Calculated properties

- Cu3Nb2O8 [P-1]: DFT-PBEsol (remark: not the ground state) spin polarization near E_F -8.52 %, largest local spin magnetic moment μ_spin 0.541 μ_B; vs experimental value: ordered moment = 0.89 μB (for Cu, the larger of two copper sites' moments, at 1.6 K, by neutron diffraction, on a powder)
- Mo2InGaO6 [Pm, No. 6]: DFT (LDA) (remark: doubtful) spin polarization near E_F 10.85 %
- MnCoPtAu [Pmmm, No. 47]: DFT-r2SCAN (remark: not the ground state; doubtful: the run may have ended in a false, metastable or unconverged electronic or spin state) spin polarization near E_F -44.17 %
- Sc5Co4Sn [P4/mmm, No. 123]: DFT-HSE06 (remark: doubtful) spin polarization near E_F 15.08 %, largest local spin magnetic moment μ_spin 1.440 μ_B
- CsMnF6 [R-3m, No. 166]: DFT-PBEsol spin polarization near E_F 100 %, largest local spin magnetic moment μ_spin 1.624 μ_B
- Fe4ZnGa [C2/m], (110) surface, 14.0 Å film: DFT-r2SCAN (remark: doubtful) spin polarization near E_F -21.57 %